Calculated properties

* ScSe in P63/mmc, no. 194, on the lattice of ScTe: PBEsol bulk modulus 31 GPa
* cubic perovskite CsCaBr3 in Pm-3m, no. 221: PBEsol volume 35.8 Å³/atom
* λ-MnO2: r²SCANh calculated band gap 3.31 eV [expt.: MnO2 (P42/mnm): band gap 0.26 eV (powder)]
* MnBr3 in R3, no. 146: r²SCAN+rVV10 electron effective mass 1.51 m_e
* TiZrPTe2 in R3m, no. 160, 2D slab, 1 layer: LDA cleavage energy 0.29 J/m2
* LiClO4 in Pna21: r²SCAN, of the electrons alone, at long wavelengths refractive index 1.512, birefringence 0.003
* rock salt PbSe in Fm-3m, no. 225, +1.5% uniaxial strain along [001]: PET-OMat-S (machine-learned potential) energy relative to the unstrained cell 2.018 meV/atom, uniaxial stress, positive in tension 1.403 GPa
* PbPtSe in Pca21: r²SCAN+rVV10 volume 21.8 Å³/atom
* PtSe2, sheet, two layers, parallel, Se over Pt: PBE+D3(BJ) binding energy of the two layers 0.445 J/m²
* Ag2BiTeI3 in Amm2, no. 38: r²SCAN+D4 density 6.29 g/cm³
* LuYO3 in P3m1, no. 156, on the lattice of LaYO3: HSE06@PBE calculated smallest direct gap 5.242 eV
* TiSi2C3 in P3m1, no. 156: PBEsol calculated band gap 1.22 eV
* NaMn(CO3)2 in P-1, no. 2: r²SCAN+U formation energy -1.81 eV/atom
* BaRu2C2 in I4/mmm, no. 139: r2SCAN density 7.36 g/cm³, cohesive energy 5.92 eV/atom, states at Fermi level 0.45 per eV per atom
* BaPdO2 in P4/mmm: r2SCAN formation energy -1.76 eV/atom
* Cs2ZrF6 in Pn-3m, no. 224: PBE density 2.30 g/cm³, energy above competing phases 76 meV/atom, cohesive energy 4.97 eV/atom
* PbCl2 in Fm-3m, no. 225: MACE-MPA-0 (machine-learned potential) volume 29.3 Å³/atom [expt.: PbCl2 (Pnma): volume 25.91 Å³/atom (diffraction)]
* TiNi2Zr in Fm-3m, on the lattice of TiNi2Al: r2SCAN magnetic moment 0.00 μB/atom
* AlB2P2As in I-4m2, no. 119: PBEsol elastic constant C13 74.36 GPa, elastic constant C33 248.0 GPa, elastic constant C44 99.13 GPa, Poisson's ratio (Hill average) 0.212, Vickers hardness (empirical estimate) 13.30 GPa, longitudinal speed of sound in a polycrystal 8.390 km/s
* half-Heusler MgNiBi: LDA volume 19.0 Å³/atom
* HfVNbN3 in I4mm, no. 107: PET-MAD-S 1.6 (machine-learned potential) lowest optical phonon at the zone centre (negative if imaginary) 114.2 cm⁻¹
* Y2C electride in R-3m: r2SCAN share of sunlight that a flat surface absorbs 62 %, plasmonic quality −ε1/ε2 at 633 nm 0.00, reflectance at 633 nm 38 %, transmittance of daylight through a film 10 nm thick 47 %, contrast of the reflectance between polarisations at 633 nm 6 points, ratio of the second-greatest to the greatest of the three principal plasma energies 1
* Sr2LaN2 in P-3m1, no. 164: optB86b-vdW volume 24.4 Å³/atom
* NaYF4 in I41/amd, no. 141: HSE06 magnetic moment 0.00 μB/atom